{"formula": "LiNbO3-type FeScO3", "sg": "R3c", "xc": "HSE06", "max. abs. magnetic moment per Fe atom (within atomic spheres) [μ_B]": 3.96, "measured": "ordered moment = 3.71 μB (for Fe, 5 K, neutron powder diffraction)"}
{"formula": "WRb3H7", "sg": "Fmm2, #42", "xc": "HSE06", "max. abs. magnetic moment per W atom (within atomic spheres) [μ_B]": 0.58}